Calculated properties

Task: estimate the r²SCAN+rVV10 result for monoclinic ordered SnS1.5Te0.25Se0.25 (Pm) (remark: doubtful: it includes the strain energy of another functional's geometry).
Answer: energy of mixing from Sn2S3Se and Sn2S3Te in the Pmn21 structure 2.525 meV/atom

Q: What does r²SCAN+rVV10 give for monoclinic MnVTe4 (P2/m)?
A: The bulk modulus is 33 GPa.

Q: What does r²SCAN+SOC give for tetragonal GaGe2Bi (I-42d)?
A: The density of states within about 0.2 eV of the Fermi level is 0.073 states/eV per atom.

Task: estimate the r²SCAN with HSE06 band edges result for interstitial H in ZrGeO4 (I41/a) (in the growth that favours it most).
Answer: formation energy with Fermi level at valence band top (charge +1) -1.71 eV and formation energy with Fermi level at valence band top (charge -1) 7.04 eV

Task: estimate the r2SCAN result for orthorhombic FeZn2 (Cmcm).
Answer: colour CIELAB (L*) 79, colour CIELAB (a*) 1, colour CIELAB (b*) 4 and colour CIELAB (C*) 4

Q: What does r²SCAN with HSE06 band edges give for Li on Sr's site in SrSc2O4 (Pnma) (in the growth that favours it most)?
A: The formation energy with Fermi level at valence band top (charge +1) is 1.48 eV, the formation energy with Fermi level at valence band top (charge 0) is 2.00 eV and the formation energy with Fermi level at valence band top (charge -1) is 2.65 eV.

Task: estimate the r2SCAN result for hexagonal Zn4InGaO7 (P6_3/mmc) (absolute temperature 600 K).
Answer: median free path (heat carriers) 36 nm, median speed (heat carriers) 2.5 km/s and median lifetime (heat carriers) 13 ps

Task: estimate the HSE06 result for substitutional Y on the Hf site next to substitutional F on the O site in orthorhombic HfO2 (Pca2_1) (remark: the host may rearrange around Y_Hf(+1)).
Answer: binding energy (positive if they attract) (Fermi level at the host's own trapped hole's level) 0.12 eV

Q: What does r2SCAN give for rhombohedral Rb2LiGaF6 (R-3m)?
A: The energy above hull is 0.0 meV/atom, the cohesive energy is 4.22 eV/atom and the density is 4.30 g/cm³.

Task: estimate the r²SCAN+rVV10 result for antimony-121 Mössbauer spectra of trigonal SrLaPd2Sb2 (P-3m1).
Answer: isomer shift against InSb (Sb) 1.84 mm/s, quadrupole coupling (Sb) 5.91 mm/s, field gradient Vzz (Sb) -13.5 ×10²¹ V/m² and field gradient's asymmetry (Sb) 0.00

Task: estimate the r2SCAN result for rhombohedral Li7SbO6 (R3).
Answer: electrons per atom (filled shells, Sb 5s) 0.7, band centre from the valence band top (filled shells, Sb 5s) -7.01 eV, electrons per atom (filled shells, Sb 5p) 1.1, band centre from the valence band top (filled shells, Sb 5p) -3.79 eV, electrons per atom (filled shells, O 2p) 5.3 and band centre from the valence band top (filled shells, O 2p) -1.46 eV

Q: What does r²SCAN+SOC give for electrons in the conduction band of hexagonal ordered BaAgSb0.5P0.5 (P-6m2) (remark: The undoped crystal's own electrons and holes change the coefficient by 10 μV/K or more up to 10¹⁸ per cm³ at 300 K, up to 10²⁰ at 600 K and up to 10²⁰ at 900 K, and the second set's often at heavier doping and lower temperature too. Those values, of which some even have their sign reversed, hang on the gap, and on giving electrons and holes the same relaxation time. r2SCAN usually makes a gap too narrow. HSE06 gives these bands a gap of 0.38 eV)?
A: The highest power factor over relaxation time (300 K) is 16 ×10¹⁰ W/(m K² s), the highest power factor over relaxation time (600 K) is 54 ×10¹⁰ W/(m K² s) and the highest power factor over relaxation time (900 K) is 90 ×10¹⁰ W/(m K² s).

Task: estimate the r2SCAN result for trigonal Ca10(PO4)6Se (P-3).
Answer: field gradient Vzz (P) -0.76 ×10²¹ V/m², field gradient's asymmetry (P) 0.60, field gradient Vzz (Se) 10.7 ×10²¹ V/m² and field gradient's asymmetry (Se) 0.00

Q: What does r2SCAN give for orthorhombic Sr2Ta2O7 (Cmc2_1) ((001) biaxial strain, ε = +1%)?
A: The longest distance from Sr to its first shell of neighbours is 2.899 Å and the strain normal to the (001) plane is -0.655 %.

Q: What does r2SCAN give for Fe (Cmcm)?
A: The unscreened plasma energy of free electrons is 7.12 eV, the least unscreened plasma energy over polarisations is 7.00 eV, the plasmonic quality −ε1/ε2 at 633 nm is 0.04, the sunlight absorbed by an opaque piece is 36 % and the daylight through a 10 nm film is 22 %.
Experimentally, Fe (Im-3m) has a plasma energy of 4.09 eV (by Drude fit to optical constants).

Q: What does HSE06 give for rhombohedral Ca3Al2O6 (R-3m)?
A: The computed least direct gap is 4.78 eV.